When Be2Pd in Fddd is calculated with r²SCAN, the net spin moment is 0.0 μB per atom.
We ran r²SCAN on Ca3MnN3 in Cmcm and found that its net spin moment is 0.0 μB per atom.
When Ba2CaCu3O6 in P4/mmm is calculated with r2SCAN+U, the net spin moment is 0.0 μB per atom.
We ran r2SCAN+U+rVV10 on CoFe2Br8 in C2/m and found that its net spin moment is 0.0 μB per atom.
We ran r²SCAN on GeMnTi6 in F4_132 and found that its net spin moment is 0.0 μB per atom.
We ran r2SCAN+U on cobalt hexafluorosilicate in R-3 and found that its net spin moment is 0.0 μB per atom.
When Co3Fe2Ni2Pt in Cmmm is calculated with HSE06 (remark: doubtful: the cell isn't fully relaxed), the net spin moment is 1.8 μB per atom.
When AgAsCaO4 in Cmcm is calculated with r²SCAN, the net spin moment is 0.0 μB per atom.
When YAl3N4 in P63mc is calculated with r²SCAN, the net spin moment is 0.0 μB per atom.
When La2O14PbThW4 in C2/m is calculated with r2SCAN+U, the net spin moment is 0.4 μB per atom.
When molybdenum iron boride in Immm is calculated with r²SCAN, the net spin moment is 0.0 μB per atom.
When Mg2O3Zn in Immm is calculated with r²SCAN, the net spin moment is 0.0 μB per atom.
When AlBr3Tb3 in Pm-3m is calculated with r2SCAN+rVV10 (remark: 4f moments left out), the net spin moment is 0.0 μB per atom.
When BeMn3Te4 in Cm is calculated with LDA, the net spin moment is 0.0 μB per atom.
We ran r²SCAN on ordered Ga0.75Al0.25N in Pm and found that its net spin moment is 0.0 μB per atom.
We ran r²SCAN on CoGeSn in F-43m and found that its net spin moment is 0.0 μB per atom.
We ran r²SCAN on CdO6Pt3 in Cmmm and found that its net spin moment is 0.0 μB per atom.
When BeLiP in P6_3mc is calculated with HSE06+D3, the net spin moment is 0.0 μB per atom.
When AlCo2Mn in Fm-3m ((111) plane strained biaxially by -1.2%) is calculated with r²SCAN, the net spin moment is 1.0 μB per atom. When unstrained AlCo2Mn (Fm-3m) is measured, the saturation moment per atom is 0.99 μB (polycrystal, 5 K, SQUID magnetometry).
We ran r2SCAN+rVV10 on BiTe2Tl3 in I4/mmm and found that its net spin moment is 0.0 μB per atom.
When B6Hf3In2Ta in P3m1 is calculated with r²SCAN, the net spin moment is 0.0 μB per atom.
When IrPt9Rh2 in P4/mmm is calculated with r²SCAN, the net spin moment is 0.1 μB per atom.
We ran r²SCAN on O5SiV2 in Fddd and found that its net spin moment is 0.0 μB per atom.
When CN3Sc2Th2 in R-3m is calculated with r²SCAN, the net spin moment is 0.0 μB per atom.
We ran r²SCAN on CoRhTi2 in P4/mmm and found that its net spin moment is 0.0 μB per atom.
When Ge2HfN5Y in P2_1/m is calculated with r²SCAN, the net spin moment is 0.0 μB per atom.
We ran LDA on Ti2Cu3 in I4/mmm and found that its net spin moment is 0.0 μB per atom.
We ran HISS on BiCl6Cr in C2 (parallel magnetic moments) and found that its net spin moment is 0.4 μB per atom.
When O6Sc3Zr in P2_1/m is calculated with r²SCAN, the net spin moment is 0.0 μB per atom.
We ran r²SCAN on B3P in Pa-3 and found that its net spin moment is 0.0 μB per atom.
When BaCuO3Sr in Pmmm (1/1 superlattice) is calculated with OFR2 (remark: doubtful), the net spin moment is 0.0 μB per atom.
We ran B3PW91 on Ca2LaO6Ru in P-1 (remark: not the ground state) and found that its net spin moment is 0.3 μB per atom.